{"compound": "RbCu2PaS4", "space_group": "C2/m", "method": "DFT-HSE06", "calculated VBM–CBM gap [eV]": 1.89}
{"compound": "RbPrSe2(0001) [R-3m] covered by MoS2(0001) [R3m]", "method": "r²SCAN+rVV10", "interfacial work of separation [J/m^2]": 0.31, "shortest interfacial contact distance [Å]": 3.39, "potential step due to the interface dipole [eV]": 2.99}
{"compound": "HfThCl8", "space_group": "I-4m2", "system": "+1.5% isotropic strain within the (110) plane", "method": "DFT-PBEsol", "lowest optical phonon frequency at Γ (imaginary shown as negative) [1/cm]": 34.60, "average electronic part of the relative permittivity": 4.179, "orientationally averaged refractive index in the long-wavelength limit": 2.044}
{"compound": "TaCo", "space_group": "P21/m", "method": "DFT-PBEsol", "remark": "doubtful: it relaxed to a cell whose proportions differ from the given one's by over 8%", "cell volume per atom [A^3/atom]": 13.9}
{"compound": "anatase TiO2", "method": "Buckingham (force field)", "cell volume per atom [A^3/atom]": 11.3, "experimental value": "volume = 12.01 Å³/atom (diffraction)"}
{"compound": "Fr2EuP2O7", "space_group": "C2/c", "method": "DFT-HSE06", "calculated lowest direct bandgap [eV]": 2.61}
{"compound": "ordered Ba0.25Sr0.75SbSe2F", "space_group": "P1", "method": "r²SCAN+rVV10", "calculated VBM–CBM gap [eV]": 1.07}
{"compound": "RhCo3", "space_group": "P63/mmc", "method": "DFT-r2SCAN", "magnetization M [μ_B/atom]": 1.62}
{"compound": "amorphous Hf47Si24La17Y12 oxynitride with 12% N", "method": "r²SCAN+rVV10", "remark": "a learned potential made the glass", "density ρ [g/cm3]": 6.830, "elastic modulus (E) [GPa]": 110.336, "mean coordination of the cations": 5.782, "average nearest-neighbor bond length [Å]": 2.148, "energy of formation from the elements [eV atom⁻¹]": -3.320}
{"compound": "Cs2Sr3Ti4O11F2", "space_group": "Fmm2", "method": "DFT-HSE06", "calculated VBM–CBM gap [eV]": 3.45}
{"compound": "RbPrS2", "space_group": "R-3m", "system": "electrons", "method": "r²SCAN with spin–orbit coupling", "maximum PF/τ at 300 K [×10¹⁰ W/(m K² s)]": 12, "maximum PF/τ at 600 K [×10¹⁰ W/(m K² s)]": 33, "maximum PF/τ at 900 K [×10¹⁰ W/(m K² s)]": 58}
{"compound": "anti-rutile Ti2N (211)", "method": "DFT-r2SCAN", "E_vac − EF [eV]": 3.36}
{"compound": "FeCo7Rh2", "space_group": "P-1", "method": "DFT-r2SCAN", "μ0M [T]": 1.78, "P(EF) [%]": -57}
{"compound": "ZnAlON", "space_group": "Pmc21", "system": "nitrogen vacancy, at the chemical potentials of the host's decomposition phases", "method": "r²SCAN with HSE06 band edges", "remark": "further charges may be stable", "defect formation energy at the valence band maximum (q = +3) [eV]": 0.05, "defect formation energy at the valence band maximum (q = +2) [eV]": 0.73, "defect formation energy at the valence band maximum (q = +1) [eV]": 1.25, "defect formation energy at the valence band maximum (q = 0) [eV]": 4.59, "defect formation energy at the valence band maximum (q = -1) [eV]": 8.19}
{"compound": "Ag3Cu2 (11-20)", "space_group": "R-3m", "system": "film 11.1 angstroms in thickness", "method": "DFT-PBEsol", "E_vac − EF [eV]": 4.37}
{"compound": "Y2Te3", "space_group": "Fddd", "method": "AM05", "remark": "doubtful: it includes the strain energy of another functional's geometry", "E_form [eV atom⁻¹]": -1.45}
{"compound": "Zn3BeTe4", "space_group": "P-43m", "system": "Al on Be's site", "method": "r²SCAN+rVV10 with HSE06 band edges", "zero-phonon line (ZPL) for hole capture at q = -1 [eV]": 2.10, "structural relaxation energy after a defect of charge -1 captures a hole [eV]": 0.55, "peak photon energy emitted if hole capture by the -1 charge state is radiative [eV]": 1.55, "FWHM at 300 K of the luminescence from hole capture by a centre of charge -1 [eV]": 0.40}
{"compound": "Hf2CSn MAX phase", "space_group": "P63/mmc", "system": "[1-100], [0001] shear strain component = +6.75%", "method": "DFT-HSE06", "density of states within about 0.2 eV of the Fermi energy [states/eV per atom]": 0.296, "energy difference ΔE with respect to the unstrained lattice [meV/atom]": 25.56, "tangential stress [GPa]": 6.777}
{"compound": "CoMn2N3 (10-13)", "space_group": "P-3m1", "method": "DFT-r2SCAN", "γ_surf [J/m^2]": 1.27}
{"compound": "BaCu4P2", "space_group": "R-3m", "method": "DFT-r2SCAN", "lowest optical phonon frequency at Γ (imaginary shown as negative) [1/cm]": 65.54}
{"compound": "monoclinic HfO2", "space_group": "P21/c", "system": "carbon dopant on an oxygen site next to a titanium dopant on a hafnium site", "method": "DFT-HSE06", "remark": "some electrons of C_O–Ti_Hf(-3) may be the host's own", "net spin magnetic moment ms at defect charge -3 [Bohr magnetons]": 1}
{"compound": "Cmmm Ta5B6(010) on C2/c LuNbO4(010)", "method": "r²SCAN+rVV10", "shortest interfacial contact distance [Å]": 2.04}
{"compound": "BiInS2", "space_group": "P21/m", "method": "r²SCAN+rVV10", "Fermi-level density of states g(EF) in the presence of SOC [per eV per atom]": 0.02}
{"compound": "KNa2AsBr6", "space_group": "R3", "method": "DFT-HSE06", "calculated VBM–CBM gap [eV]": 4.07}